DFT results

In experiments on unstrained Cu2ZnSnS4 (I-42m), the thermal conductivity is 3 W/(m K) (300 K, measured total conductivity of a poor electrical conductor).
Q: What does r2SCAN give for Cu2ZnSnS4 (I-42m) (+3% uniaxial strain along [100])?
A: The softest optical mode frequency at q = 0 (negative if unstable) is 73.00 cm^-1, the direction-averaged lattice contribution to the thermal conductivity at 300 K is 9.217 W m⁻¹ K⁻¹, the lattice contribution to the thermal conductivity normal to the c axis at 300 K is 9.704 W m⁻¹ K⁻¹, the c-axis lattice thermal conductivity at 300 K is 8.243 W m⁻¹ K⁻¹ and the mean κ_lat of the monoisotopic crystal at T = 300 K is 9.324 W m⁻¹ K⁻¹.

Q: What does PBEsol give for rhombohedral AuIr₃ (R3̄m) (biaxially strained by -1% in the (0001) plane)?
A: The softest optical mode frequency at q = 0 (negative if unstable) is 58.96 cm^-1.

Task: estimate the PBEsol result for tetragonal YAgCa₂ (P4mm).
Answer: softest optical mode frequency at q = 0 (negative if unstable) 87.27 cm^-1, ab-plane electron-phonon resistivity at 300 K 52.21 uOhm cm, phonon contribution to the c-axis resistivity at 300 K 37.65 uOhm cm, λep 0.266 and electron mean free path λ (300 K) 5.044 nm

Task: estimate the PBEsol result for trigonal Ir₂SrO₆ (P3̄1m) ([112̄0]–[11̄00] shear strain: +3.6%).
Answer: softest optical mode frequency at q = 0 (negative if unstable) 107.9 cm^-1

Task: estimate the rVV10 result for rhombohedral GaKSSe (R3m).
Answer: softest optical mode frequency at q = 0 (negative if unstable) 38.61 cm^-1

Q: What does PET-OMat-S (machine-learned potential) give for orthorhombic In₃SbTe₂ (Immm) (at 1 gigapascals)?
A: The softest optical mode frequency at q = 0 (negative if unstable) is 31.40 cm^-1.

Q: What does HSE06 give for Ba2In2O5 (P21/c)?
A: The softest optical mode frequency at q = 0 (negative if unstable) is -71.13 cm^-1.

Q: What does HSE06 give for orthorhombic PtY₂P (Amm2)?
A: The softest optical mode frequency at q = 0 (negative if unstable) is 108.1 cm^-1.

Q: What does rVV10 give for triclinic C₁₀H₉IN₂O (P1̄)?
A: The softest optical mode frequency at q = 0 (negative if unstable) is 31.24 cm^-1.

Task: estimate the PET-OMat-S (machine-learned potential) result for trigonal In₂Ag₃ (P3̄m1).
Answer: softest optical mode frequency at q = 0 (negative if unstable) 48.74 cm^-1

Q: What does PBEsol give for hexagonal Ru₂Re (P6₃/mmc)?
A: The softest optical mode frequency at q = 0 (negative if unstable) is 74.54 cm^-1, the ab-plane electron-phonon resistivity at 300 K is 8.482 uOhm cm, the phonon contribution to the c-axis resistivity at 300 K is 9.047 uOhm cm, the λep is 0.418 and the electron mean free path λ (300 K) is 8.643 nm.

Q: What does r2SCAN give for orthorhombic ZnCdSeTe (I2₁2₁2₁) (at 2 gigapascals)?
A: The softest optical mode frequency at q = 0 (negative if unstable) is 42.17 cm^-1.

Task: estimate the PET-MAD-S 1.6 (machine-learned potential) result for rhombohedral Ta₂VN₃ (R32).
Answer: softest optical mode frequency at q = 0 (negative if unstable) 208.4 cm^-1

Task: estimate the PBEsol result for rhombohedral Al₄ZnSb₄S (R3m).
Answer: softest optical mode frequency at q = 0 (negative if unstable) 36.85 cm^-1

Task: estimate the r2SCAN result for monoclinic TaAgO₃ (C2/m).
Answer: softest optical mode frequency at q = 0 (negative if unstable) 34.41 cm^-1, average electronic part of the relative permittivity 4.695 and zero-frequency electronic refractive index (directional average) 2.167

Q: What does r2SCAN give for tetragonal ordered Mg₀.₅Cd₀.₅S (P4/mmm)?
A: The softest optical mode frequency at q = 0 (negative if unstable) is 86.27 cm^-1.

Task: estimate the PBEsol result for rhombohedral ZnMg₄S₃Se₂ (R3m) (biaxially strained by -0.5% in the (0001) plane).
Answer: softest optical mode frequency at q = 0 (negative if unstable) 33.58 cm^-1, average electronic part of the relative permittivity 4.831, zero-frequency electronic refractive index (directional average) 2.198 and birefringence (ne − no) -0.048

Q: What does PET-OMAD-S (machine-learned potential) give for TaHfMo2P4 (Pmm2)?
A: The softest optical mode frequency at q = 0 (negative if unstable) is 104.1 cm^-1.

Task: estimate the PET-MAD-S 1.6 (machine-learned potential) result for In2SnS5 (P1).
Answer: softest optical mode frequency at q = 0 (negative if unstable) 43.17 cm^-1

In the lab, GeO2 (P42/mnm) shows an electronic permittivity of 4.1 (in the basal plane). In the lab, GeO2 (amorphous) shows a refractive index of 1.6. In the lab, GeO2 (hexagonal, P3121) shows a size of the birefringence of 0.04.
Task: estimate the PBEsol result for α-cristobalite GeO₂.
Answer: softest optical mode frequency at q = 0 (negative if unstable) 71.34 cm^-1, average electronic part of the relative permittivity 2.960, zero-frequency electronic refractive index (directional average) 1.720 and birefringence (ne − no) -0.008

Task: estimate the r2SCAN result for CrVO4-type VInO₄ ([010]–[001] shear strain: +1.5%).
Answer: softest optical mode frequency at q = 0 (negative if unstable) 107.5 cm^-1

Task: estimate the PBEsol result for tetragonal Hg₂CdSeTe₂ (I4̄m2).
Answer: softest optical mode frequency at q = 0 (negative if unstable) 21.03 cm^-1

Q: What does HSE06 give for orthorhombic Ti₃N (Cmmm) (fixed Ti₃O cell)?
A: The softest optical mode frequency at q = 0 (negative if unstable) is 180.5 cm^-1.

Q: What does PBEsol give for rhombohedral In₂CdSiO₆ (R3) (biaxially strained by +2.25% in the (0001) plane)?
A: The softest optical mode frequency at q = 0 (negative if unstable) is 91.70 cm^-1, the average electronic part of the relative permittivity is 4.956, the zero-frequency electronic refractive index (directional average) is 2.226 and the birefringence (ne − no) is -0.082.

Q: What does r2SCAN give for cubic TaAlBa₂O₆ (Fm3̄m)?
A: The softest optical mode frequency at q = 0 (negative if unstable) is 140.8 cm^-1, the direction-averaged lattice contribution to the thermal conductivity at 300 K is 8.727 W m⁻¹ K⁻¹ and the mean κ_lat of the monoisotopic crystal at T = 300 K is 8.766 W m⁻¹ K⁻¹.

Task: estimate the MACE-MPA-0+D3(BJ) (machine-learned potential) result for trigonal TiSn₂S₂Se₄ (P3̄m1) (biaxially strained by +1.5% in the (0001) plane).
Answer: softest optical mode frequency at q = 0 (negative if unstable) 17.77 cm^-1

Q: What does PBEsol give for tetragonal ordered InZr₀.₅Ti₀.₅ (P4mm)?
A: The softest optical mode frequency at q = 0 (negative if unstable) is 35.41 cm^-1.

Q: What does HSE06+D3(BJ) give for rhombohedral Al₂ZnS₄ (R3̄m)?
A: The softest optical mode frequency at q = 0 (negative if unstable) is 58.14 cm^-1.

Task: estimate the SevenNet-l3i5 (machine-learned potential) result for Mg4Sc4ZnAg (Cmmm) (remark: doubtful: it relaxed to a cell whose proportions differ from the given one's by over 8%).
Answer: softest optical mode frequency at q = 0 (negative if unstable) 72.77 cm^-1

Q: What does PET-OMat-S (machine-learned potential) give for tetragonal FeZrC₂ (P4/nmm)?
A: The softest optical mode frequency at q = 0 (negative if unstable) is 106.1 cm^-1.

Q: What does PBEsol give for hexagonal WC (P-6m2) (+0.8% uniaxial strain along [0001])?
A: The softest optical mode frequency at q = 0 (negative if unstable) is 575.0 cm^-1.

Q: What does HSE06 give for tetragonal Rh₂HfLa (P4/mmm)?
A: The softest optical mode frequency at q = 0 (negative if unstable) is 58.50 cm^-1.